DFT-HSE06 predicts that TlNbV2O8 (space group Pnma) has a theoretical bandgap energy of 3.66 eV.
DFT-r2SCAN gives BaO7Rb2Ta2 (space group I4/mmm) a bulk modulus divided by modulus of rigidity of 1.85, a longitudinal sound velocity of 4.87 km/s, a sound velocity vT (shear mode) of 2.73 km/s, a Debye velocity of 3.04 km/s, a θD of 364 K and a minimum lattice thermal conductivity of 0.93 W/mK.
DFT-r2SCAN predicts that Ag2O5Si2 (space group Pbcn) (remark: has imaginary modes) has a high-frequency dielectric constant of 3.19, a refractive index n of 1.79, a birefringence magnitude of 0.111, a reflectance in the transparent region below the gap of 0.080, an electronic polarizability volume of 12.7 Å³ per formula unit and a max. polar LO freq. of 1257 cm⁻¹.
DFT-r2SCAN gives CoPdPt3 (space group C2/m) a 44 component of the elastic stiffness tensor in Voigt notation of 62.4 GPa, a 55 component of the elastic stiffness tensor in Voigt notation of 104 GPa, a 66 component of the elastic stiffness tensor in Voigt notation of 102 GPa, a 15 component of the elastic stiffness tensor in Voigt notation of -4.0 GPa, a 25 component of the elastic stiffness tensor in Voigt notation of 7.4 GPa and a 35 component of the elastic stiffness tensor in Voigt notation of 13.2 GPa.
r2SCAN with HSE06 band edges predicts that a substitutional silicon impurity at the aluminum site in YAB (Al3B4O12Y) has a (0/+1) defect level above the top of the valence band of 6.26 eV, a (0/+1) defect level below the bottom of the conduction band of 1.11 eV, a (-1/0) defect level above the top of the valence band of 6.84 eV and a (-1/0) defect level below the bottom of the conduction band of 0.53 eV.
r2SCAN+rVV10 gives amorphous Zr0.67Al0.33O0.75N0.72 (remark: a learned potential made the glass) an ε∞ of 5.62 and a static relative permittivity of 23.8.
DFT-PBEsol predicts that MnPd5P (space group P4/mmm) has a lowest zone-centre optic mode frequency (negative when imaginary) of 91.17 cm⁻¹.
DFT-r2SCAN predicts that NbP (space group I41md) (remark: without LO-TO splitting) has a highest phonon wavenumber at q = 0 (without LO–TO splitting) of 390 cm⁻¹. Measurements on NbP (I41md) find a highest zone-centre phonon of 391 cm⁻¹ (single crystal, Raman at room temperature).
r2SCAN with HSE06 band edges gives Se on Cd's site in CdBeSe2 (space group Pna21) a (-2/-1) defect level above the top of the valence band of 1.84 eV and a (-2/-1) defect level below the bottom of the conduction band of 0.98 eV.
MS-PBEl gives a neutral hafnium-site vacancy (next to 12 Al, 1 Hf and 3 Sc) in Al8Hf3Sc (space group P3m1) (36-atom simulation cell) an average DOS within approximately ±0.4 eV of the Fermi level of 0.387 states/eV per atom.
DFT-r2SCAN gives Gd3In (space group Pm-3m) a CIE 1976 lightness of 78, an a* coordinate in CIELAB color space of 1, a CIELAB yellow-blue coordinate b* of 7 and a CIELAB chroma C* of 7.
r2SCAN+U gives Cr2LaO8Y (space group I-4m2) an electron effective mass of 5.20 mₑ.
DFT-r2SCAN predicts that F6Sn2Zn (space group P21/c) (at a temperature of 300 K) has a frequency at 50% cumulative lattice thermal conductivity for 100 nm grains of 30 cm⁻¹ and a frequency at 90% cumulative lattice thermal conductivity for 100 nm grains of 171 cm⁻¹.
DFT-r2SCAN gives ScGe2TaO8 (space group I-4m2) (remark: signs depend on the cell's orientation) an electro-optic coefficient r51 of -2.22 pm/V and an electro-optic coefficient r13 of -1.05 pm/V.
DFT-HSE06 predicts that K5O2TeZn (space group P4/mmm) has a theoretical bandgap energy of 0.00 eV.
DFT-r2SCAN gives Si4TaZr5 (space group P4/m) a Vzz(Ta) of 5.36 ×10²¹ V/m², a quadrupole asymmetry parameter for tantalum of 0.00, a Ta quadrupolar coupling magnitude of 411 MHz, a max. NQR freq. (Ta) of 88.0 MHz, a Vzz(Si) of 1.95 ×10²¹ V/m² and a quadrupole asymmetry parameter for silicon of 0.48.
DFT-r2SCAN predicts that RuScZr (space group C2/m) has a density of states at the Fermi level of 1.04 per eV per atom.
DFT-r2SCAN predicts that Ge2Li7 (space group Cmmm) has a density of states at the Fermi level of 0.11 per eV per atom.
DFT-r2SCAN predicts that CuSi (space group Immm) has a unit-cell edge length a of 2.508 Å, a cell length b of 3.645 Å, a cell length c of 12.10 Å, a ρ of 5.503 g cm⁻³ and a mean NN distance of 2.416 Å.
r2SCAN+U+rVV10 predicts that Br6Cs2MoNa (space group Fm-3m) has a formation enthalpy of -1.59 eV/atom.
PET-OMat-S (machine-learned potential) predicts that AgAuTa16 (space group C2/m) has a Hill-averaged shear modulus GH of 54.50 GPa, a Hill Young's modulus EH of 148.9 GPa, a maximum zone-centre vibrational frequency of the computational cell of 166.8 cm⁻¹, a Ta8Au–Ta8Ag mixing energy (I4/mmm endmembers as reference) of -1.154 meV per atom, a ν (Hill average) of 0.366 and a longitudinal wave speed cL in a polycrystal of 3.981 km/s.
DFT-r2SCAN gives LiTl (space group Pm-3m) (remark: metallic, and in good metals electrons carry most of the heat) a bulk modulus divided by modulus of rigidity of 1.83, a longitudinal sound velocity of 2.55 km/s, a sound velocity vT (shear mode) of 1.43 km/s, a Debye velocity of 1.60 km/s, a θD of 174 K and a minimum lattice thermal conductivity of 0.40 W/mK.
DFT-HSE06 gives As2O8Sr3 (space group R-3m) a high-frequency dielectric constant of 3.06, a refractive index n of 1.75, a birefringence magnitude of 0.018, a reflectance in the transparent region below the gap of 0.074 and an electronic polarizability volume of 17.6 Å³ per formula unit.
DFT-HSE06 gives CoNiZr2 (space group P21/m) (remark: doubtful: it includes the strain energy of another functional's geometry) a formation enthalpy of -0.25 eV/atom.
BEEF-vdW predicts that Ru3CuAl6 (space group C2) has an average DOS within approximately ±0.4 eV of the Fermi level of 0.345 states/eV per atom.
r2SCAN+U+rVV10 gives I6MnNa2Rb (space group P1) a formation enthalpy of -1.08 eV/atom.
HSE06 + spin-orbit coupling gives electrons in the conduction band of Ba4Se3Si2Te5 (space group P1) a thermoelectric power (TEP) at 300 K with doping of 1e+18 per cubic centimetre of -530 μV/K, a thermoelectric power (TEP) at 300 K with doping of 1e+19 per cubic centimetre of -332 μV/K, a thermoelectric power (TEP) at 300 K with doping of 1e+20 per cubic centimetre of -147 μV/K and a thermoelectric power (TEP) at 300 K with doping of 1e+21 per cubic centimetre of -29 μV/K.
DFT-r2SCAN predicts that YGeF7 (space group P21/c) has a frequency of the highest phonon mode of 696 cm⁻¹, an ωLO,max at Γ of 696 cm⁻¹, a DOS-weighted average phonon frequency ωav of 312 cm⁻¹, a Debye temperature from the first moment of the phonon density of states of 598 K, a largest phonon DOS gap of 18 cm⁻¹ and a phonon zero-point energy EZP of 57.9 meV per atom.
DFT-r2SCAN predicts that a GaNi/a-HfO2 gate stack (remark: a learned potential made the glass) has a vacuum work function of the separated metal slab of 4.381 eV and an unrelaxed Wad of 0.968 J m-2.
DFT-r2SCAN predicts that GaPZr4 (space group P4/mcc) has a shear modulus of 82.9 GPa, a Young modulus of 204 GPa, a Poisson's ratio ν of 0.23, a ρ of 6.66 g cm⁻³, a bulk modulus (K) of 126 GPa and a universal anisotropic index of 0.28.
r2SCAN + spin-orbit coupling gives FeIr2La2 (space group Immm) a magneto-crystalline anisotropy energy density K_MCA of 1.83 MJ/m³ and a MAE of 1.2 meV per magnetic atom.
r2SCAN+rVV10 shifted to the HSE06 gap predicts that C13H11N3O2 (space group P-1) has a static refractive index n(0) of 1.88, a high-frequency dielectric constant of 3.54, a refractive index n (λ = 589 nm) of 2.00, a long-wavelength Δn of 0.604, a 589 nm birefringence of 0.773 and an Abbe number (νd) of 7.9.